N on P's site next to interstitial H in zinc-blende InP (space group F-43m) was studied in DFT-r2SCAN, where its E_b (positive means attraction) for (N_P–H_i)^1+ from N_P^0 + H_i^1+ equals 1.11 eV.
Within DFT-r2SCAN, K3HgZn2F9 (space group P-3m1) is found to have a m*_DOS (electrons) of 0.53 m_0, a conduction band effective density of states N_c at 300 K of 9.7e+18 cm⁻³, an energy offset of the second conduction band from the first of 3.54 eV, an effective hole mass of 1.1 m_0, a hole density-of-states effective mass of 7.5 m_0 and an effective density of states in the valence band at 300 K of 5.2e+20 cm⁻³.
Sc2Ni3Rh3 (space group Pmmm) was studied in DFT-r2SCAN, where its Sc 3d orbital occupancy per atom equals 1.9, its centre of gravity of the occupied Sc 3d states with respect to the Fermi energy equals -2.48 eV, its Ni 3d orbital occupancy per atom equals 8.8, its centre of gravity of the occupied Ni 3d states with respect to the Fermi energy equals -1.74 eV, its Rh 4d orbital occupancy per atom equals 8.4 and its centre of gravity of the occupied Rh 4d states with respect to the Fermi energy equals -2.49 eV.
Within r²SCAN+rVV10, La$_{21.8}$Hf$_{15.2}$O$_{63}$ glass (remark: a learned potential made the glass) is found to have an electronic dielectric constant ε_el of 4.25 and a static dielectric constant (electronic + ionic) of 24.3.
Within r²SCAN + spin-orbit coupling, Rb2PdC2 (space group P-3m1) is found to have a Seebeck coefficient S of the undoped material at 900 K of -129 μV K⁻¹.
Within r²SCAN+rVV10, Ba2GeTe2F2 (space group P-4m2) is found to have a mean Ba Bader volume of 25.9 Å^3, a mean Ge Bader volume of 25.7 Å^3, a mean Te Bader volume of 46.9 Å^3 and a mean F Bader volume of 15.1 Å^3.
Sr2Co2O5 (space group P1) was studied in DFT-HSE06, where its largest unsigned sphere-projected magnetic moment among cobalt sites equals 2.94 μ_B and its largest unsigned sphere-projected magnetic moment among oxygen sites equals 0.30 μ_B. In the lab, SrCoO2.5 (Ima2) shows an ordered moment of 3.12 μB (for Co, give or take 0.13, the larger of two, on the octahedral site, at 10 K, by neutron diffraction, on a powder).
Within DFT-r2SCAN, HfZr2N (space group R-3m) is found to have a Fermi-level DOS including spin-orbit effects of 0.92 per eV per atom and an atomisation energy per atom including spin-orbit effects of 6.46 eV per atom.
Hf2Se (space group P63/mmc) was studied in Meep, on r²SCAN, where its extinction ratio of the wire-grid polariser at a wavelength of 365 nm equals 29.9 dB and its TM transmittance of the wire-grid polarizer at 365 nm equals 65 %.
Within DFT-HSE06, MoB2S4 (space group P3) is found to have a calculated E_g of 2.03 eV.
Zr_Y in A-type yttrium(III) oxide (at the defect's most favorable μ limit) was studied in r²SCAN with HSE06 band edges, where its formation energy at the VBM for charge state +1 equals -3.50 eV and its formation energy at the VBM for charge state -1 equals 6.74 eV.
Pt8Te (space group I4/mmm) was studied in r²SCAN+rVV10, where its magnetic moment per atom equals 0.00 μ_B/atom.
C_N in ordered Sc0.25Ga0.75N (space group Cm) (2a (0.31, 0, 0.3)) was studied in DFT-HSE06, where its (3+/0) defect level above the top of the valence band equals 0.97 eV, its (3+/0) defect level below the bottom of the conduction band equals 2.42 eV, its (0/1-) defect level above the top of the valence band equals 1.06 eV and its (0/1-) defect level below the bottom of the conduction band equals 2.33 eV.
The (11-1) face of FeNiAs2 (space group P21/m) was studied in DFT-r2SCAN, where its E_surf equals 0.94 J m-2.
a-B0.52H0.23N0.15Si0.1 (2.345 g/cc) was studied in r²SCAN+rVV10 (remark: a learned potential made the glass), where its electronic dielectric constant ε_el equals 8.37 and its static dielectric constant (electronic + ionic) equals 11.9.
thallium aluminum molybdate (TlAlMo2O8) (space group P-3m1) was studied in DFT-r2SCAN, where its m*_DOS (electrons) equals 13 m_0, its conduction band effective density of states N_c at 300 K equals 1.1e+21 cm⁻³, its energy offset of the second conduction band from the first equals 0.00 eV, its effective hole mass equals 3.1 m_0, its hole density-of-states effective mass equals 6.0 m_0 and its effective density of states in the valence band at 300 K equals 3.7e+20 cm⁻³.
Within r²SCAN+rVV10, cubic ScPd3(111) on a rhombohedral MgB9N(0001) substrate is found to have a shortest nearest-neighbor distance across the interface of 2.25 Å and an interfacial dipole energy of 0.444 eV.
The (100) surface of HfAuAg (space group P4/nmm) (6.9 Å film) was studied in DFT-HSE06, where its work function φ equals 3.63 eV.
Within DFT-r2SCAN, Sc2Te2Se (space group Cc) is found to have a lowest Γ-point phonon frequency excluding acoustic modes (imaginary reported as negative) of 60.09 cm^-1.
Sn6Se5 (space group C2/m) was studied in DFT-r2SCAN, where its electronic density of states near the Fermi level (within about 0.4 eV) equals 0.322 states/eV per atom.
Within r²SCAN+rVV10, Li2PbPuCl8 (space group P-1) is found to have a magnetic polarization J of 0.14 T.
V_Ga in Ga2TeS2 (space group I41md) was studied in r²SCAN+rVV10 with HSE06 band edges, where its (1+/1-) defect level above the top of the valence band equals 0.64 eV, its (1+/1-) defect level below the bottom of the conduction band equals 2.37 eV, its (1-/2-) defect level above the top of the valence band equals 1.98 eV, its (1-/2-) defect level below the bottom of the conduction band equals 1.04 eV, its (2-/3-) defect level above the top of the valence band equals 2.16 eV and its (2-/3-) defect level below the bottom of the conduction band equals 0.86 eV.
Within DFT-r2SCAN, Ca2Rh4InAs3 (space group P-4m2) is found to have a real part ε_1 of the complex permittivity for 633 nm light of -4.9 and an imaginary part of the dielectric function at 633 nm of 14.
Ag8AuIn2 (space group C2/m) was studied in DFT-r2SCAN, where its average Bader charge of Ag equals -0.04 e, its average Bader charge of Au equals -0.39 e and its average Bader charge of In equals 0.37 e.